Simulation summary

We ran r2SCAN+rVV10 on Cl1 Po1 Sb1 (P6<sub>3</sub>mc) and found that its density is 6.38 g/cm³, its energy above competing phases is -9 meV/atom and its cohesive energy is 2.70 eV/atom.
We ran DFT-r2SCAN on rhodarsenide (Rh<sub>2</sub>As) and found that its density is 10.83 g/cm³, its energy above competing phases is 109 meV/atom, its cohesive energy is 5.00 eV/atom and its states at Fermi level is 0.67 per eV per atom.
When Na2PdCl4 (P4/m) is calculated with DFT-PBEsol, the density is 2.94 g/cm³.
We ran DFT-r2SCAN on Ac2 Ba1 P2 (I4/mmm) and found that its density is 5.73 g/cm³, its cohesive energy is 4.51 eV/atom and its states at Fermi level is 0.656 per eV per atom.
We ran DFT-r2SCAN on Gd2 Ir5 Si2 Sn1 (P4/mbm) and found that its density is 14.20 g/cm³, its energy above competing phases is 84 meV/atom, its cohesive energy is 6.46 eV/atom and its states at Fermi level is 0.28 per eV per atom.
We ran DFT-r2SCAN on Cl2 I1 La1 (Cmcm) and found that its density is 4.72 g/cm³, its energy above competing phases is 23 meV/atom and its cohesive energy is 4.38 eV/atom.
When ThCr2Si2-type BaNi<sub>2</sub>As<sub>2</sub> is calculated with r2SCAN+rVV10, the density is 6.80 g/cm³, the energy above competing phases is -7 meV/atom, the cohesive energy is 4.39 eV/atom and the states at Fermi level is 0.69 per eV per atom.
We ran r2SCAN+D4 on Bi1 Br4 Te2 (P-1) and found that its density is 5.18 g/cm³ and its energy above competing phases is 16 meV/atom.
We ran DFT-PBEsol on Ba1 Cd2 Sb2 (P-3m1) and found that its density is 6.396 g/cm³, its mean distance to the nearest neighbour is 2.995 Å, its lattice constant a is 4.772 Å, its lattice constant c is 7.973 Å and its mean distance from the Ba site to its 6 nearest neighbours is 3.455 Å. Experiment gives it a = 4.77, c = 8.08 Å (single crystal, single-crystal X-ray diffraction).
When In1 P1 Pd5 (P4/mmm) is calculated with DFT-r2SCAN, the density is 10.37 g/cm³, the energy above competing phases is -65 meV/atom, the cohesive energy is 4.36 eV/atom and the states at Fermi level is 0.15 per eV per atom.
We ran DFT-PBE on MnCo2 (I4/mmm) and found that its density is 8.62 g/cm³, its energy above competing phases is 83 meV/atom, its cohesive energy is 4.62 eV/atom and its states at Fermi level is 1.17 per eV per atom.
We ran DFT-r2SCAN on vacancy-ordered double perovskite Rb2PtBr6 (Fm-3m) and found that its density is 4.81 g/cm³, its energy above competing phases is -123 meV/atom and its cohesive energy is 2.88 eV/atom.
When NiAs-type VS (P6<sub>3</sub>/mmc) is calculated with DFT-PBE, the density is 5.18 g/cm³, the cohesive energy is 5.12 eV/atom and the states at Fermi level is 0.74 per eV per atom. Measurements on it find a density of 4.89 g/cm³ (hexagonal, theoretical density).
We ran r2SCAN+rVV10 on K4 Po2 Te1 (R-3m) and found that its density is 3.73 g/cm³, its energy above competing phases is 65 meV/atom and its cohesive energy is 2.54 eV/atom.
We ran r2SCAN+rVV10 on S8 Sn7 (Fm-3m) and found that its density is 4.82 g/cm³, its energy above competing phases is 103 meV/atom, its cohesive energy is 3.68 eV/atom and its states at Fermi level is 0.16 per eV per atom.
When Ca2Ag3Pb (P-6m2) is calculated with DFT-r2SCAN, the density is 6.93 g/cm³, the cohesive energy is 2.95 eV/atom and the states at Fermi level is 0.29 per eV per atom.
When antifluorite Na<sub>2</sub>Se (spin-restricted) is calculated with DFT-r2SCAN, the density is 2.66 g/cm³ and the cohesive energy is 2.83 eV/atom. Measurements on Na2Se (Fm-3m) find a density of 2.62 g/cm³ (298 K) and a cohesive energy of 2.72 eV per atom (heats of formation).
We ran DFT-r2SCAN on Ag3 Sc1 (Pm-3m) and found that its density is 8.24 g/cm³, its cohesive energy is 3.22 eV/atom and its states at Fermi level is 0.68 per eV per atom.
We ran r2SCAN+D4 on Al1 H1 Se2 (Pma2) and found that its density is 3.50 g/cm³ and its energy above competing phases is 7 meV/atom.
We ran DFT-r2SCAN on cubic K2SiH6 (Fm-3m) and found that its density is 1.60 g/cm³, its energy above competing phases is -84 meV/atom and its cohesive energy is 2.52 eV/atom.
We ran r2SCAN+U on Ge1 Mn2 O4 (Cmcm) and found that its density is 4.85 g/cm³ and its energy above competing phases is 19 meV/atom. In experiments on Ge1 Mn2 O4 (δ, Sr2PbO4 type, Pbam), the density is 5.69 g/cm³ (powder, X-ray density).
When Ca2 I6 Pb1 (P-31m) is calculated with r2SCAN+rVV10, the density is 4.72 g/cm³, the energy above competing phases is -1 meV/atom and the cohesive energy is 3.28 eV/atom.
When RbCrBr3 (C2/c) is calculated with r2SCAN+rVV10, the density is 4.17 g/cm³, the energy above competing phases is -6 meV/atom and the cohesive energy is 3.22 eV/atom.
When Ba2 Cu2 Mg1 S4 (Fddd) is calculated with r2SCAN+rVV10, the density is 4.56 g/cm³, the energy above competing phases is 417 meV/atom and the cohesive energy is 4.12 eV/atom.
We ran DFT-PBE on NaCr3Se5 (Cm) and found that its density is 5.01 g/cm³, its energy above competing phases is 72 meV/atom and its cohesive energy is 3.53 eV/atom.
We ran DFT-PBEsol on Al1 Co1 Cu1 Ta1 (P4mm) and found that its density is 10.54 g/cm³, its mean distance to the nearest neighbour is 2.503 Å, its lattice constant a is 2.809 Å, its lattice constant c is 6.596 Å and its mean distance from the Ta site to its 13 nearest neighbours is 2.763 Å.
We ran DFT-r2SCAN on CoICl (Pna21) and found that its density is 3.71 g/cm³ and its cohesive energy is 3.06 eV/atom.
We ran DFT-r2SCAN on Co3 N1 Pt1 (P6<sub>3</sub>/mmc) and found that its density is 11.70 g/cm³, its energy above competing phases is 290 meV/atom, its cohesive energy is 4.74 eV/atom and its states at Fermi level is 0.69 per eV per atom.
When Ag4Sn3Se5 (R3m) is calculated with DFT-PBE, the density is 6.47 g/cm³, the energy above competing phases is 47 meV/atom and the cohesive energy is 2.95 eV/atom.
When Cr1 O1 Te2 Y1 (C2/m) is calculated with DFT-r2SCAN, the density is 6.33 g/cm³, the energy above competing phases is 118 meV/atom, the cohesive energy is 4.74 eV/atom and the states at Fermi level is 0.23 per eV per atom.
When Au1 Br6 Ir1 Rb2 (Fm-3m) is calculated with r2SCAN+rVV10, the density is 5.93 g/cm³, the energy above competing phases is 117 meV/atom, the cohesive energy is 3.09 eV/atom and the states at Fermi level is 0.12 per eV per atom.
We ran DFT-PBE on Al1 Ga2 O6 Sc1 (R3) and found that its density is 5.030 g/cm³, its mean distance to the nearest neighbour is 1.937 Å, its lattice constant a is 5.066 Å, its lattice constant c is 13.70 Å and its mean distance from the Ga site to its 6 nearest neighbours is 2.035 Å.